Within r2SCAN+rVV10, rock-salt SrS (Fm-3m) is found to have a volume per atom of 27.2 Å³ per atom. Experiment gives SrS (Fm-3m) a volume of 27.27 Å³/atom (diffraction).
BaTe₄Y₂ (Pnma) was studied in DFT-r2SCAN, where its volume per atom equals 36.0 Å³ per atom. Experiment gives BaTe4Y2 (Pnma) a volume of 34.95 Å³/atom (diffraction).
Au₂CuLa₈ (C2/m) was studied in DFT-r2SCAN, where its volume per atom equals 30.6 Å³ per atom.
PtTaZr₂ (P4/mmm) was studied in DFT-r2SCAN, where its volume per atom equals 19.3 Å³ per atom.